compound	symmetry	case	method	remark	result	experimental value
hexagonal BaLiAs	P-6m2, #187	at 1.5 GPa	GGA-PBEsol	-	calculated smallest direct gap 0.466 eV	-
AcOs2B2	Fddd	-	r²SCAN	-	crystal density 13.09 g/cc; decomposition energy (negative if stable) -90 meV per atom; cohesive energy per atom 6.87 eV atom⁻¹; density of states at the Fermi energy 0.33 per eV per atom	-
monoclinic BiSb<sub>3</sub>Te<sub>6</sub>	Cm, #8	two-dimensional crystal, 1 layer	PBE+D3(BJ)	-	cleaving energy 0.46 J/m2	-
wurtzite SiC	-	+2% biaxial strain in the (0001) plane	PBEsol+D3(BJ)	-	volume 10.7 Å^3/atom	unstrained SiC (P63mc): volume 10.34 Å³/atom (diffraction)
Cr3IrO6F2	Cmmm	transition: Curie	PBE force theorem, Monte Carlo	-	Curie temperature T<sub>C</sub> from force-theorem exchange parameters 144 K	-
CrVO4-type VInO<sub>4</sub>	-	-	an independent-particle absorption spectrum (r2SCAN, shifted to HSE06's gap)	-	threshold energy hν for an absorption coefficient of 1 per micron 4.97 eV; ion-clamped dielectric constant within the independent-particle approximation (IPA) 4.00; Abbe number (ν<sub>d</sub>) 26.9; polarization anisotropy of the absorption onset 0.14 eV; calculated optical absorption edge minus bandgap 0.26 eV	-
AlB2-type ZrB<sub>2</sub>	-	-	r²SCAN	-	volume 10.3 Å^3/atom	volume 10.18 Å³/atom (diffraction)
GeCoSi	F-43m	-	PET-OMat-S (machine-learned potential)	-	polycrystalline longitudinal sound velocity 5.876 km s⁻¹; shear sound speed (polycrystalline) 2.916 km s⁻¹; Debye temperature from elastic constants 404.6 K	-
rhombohedral PtNa<sub>2</sub>P	R3m, #160	-	r²SCAN	-	calculated energy gap 0.00 eV	-
Pb2ZnTe3	P-3m1	-	PET-OMAD-S (machine-learned potential)	without LO-TO splitting	highest Γ-point phonon frequency 126 cm^-1	-
tetragonal HfSiTe	P4/nmm, #129	-	GGA-PBEsol	-	λ × mean-squared phonon energy 123 meV²; ω<sub>log</sub> 18.5 meV	-
triclinic V<sub>2</sub>LaSrO<sub>6</sub>	P1, #1	-	r2SCAN+U	-	crystal density 6.01 g/cc	-
monoclinic Li<sub>2</sub>AgNaH<sub>8</sub>N<sub>4</sub>	C2, #5	+2.4% uniaxial strain along [001]	HSE06@PBE	-	calculated smallest direct gap 4.115 eV	-
orthorhombic SnSrO<sub>3</sub>	Imma, #74	-	r²SCAN	-	electron effective mass for density of states calculations 0.34 m_0; smallest principal value of the conduction-band effective mass tensor 0.30 m_0; electron effective mass in the heaviest direction 0.37 m_0; energy separation to the next conduction band at the CBM 3.85 eV; valence-band DOS effective mass 4.75 m_0; minimum eigenvalue of the hole effective-mass tensor 1.30 m_0	-
L12 ScAl3	Pm-3m	(111) surface	r2SCAN+rVV10	-	surface energy σ 1.51 J/m2	-
monoclinic PbCa<sub>2</sub>O<sub>3</sub>	P2<sub>1</sub>/m, #11	-	r2SCAN+rVV10	-	heat of formation -2.55 eV atom⁻¹	-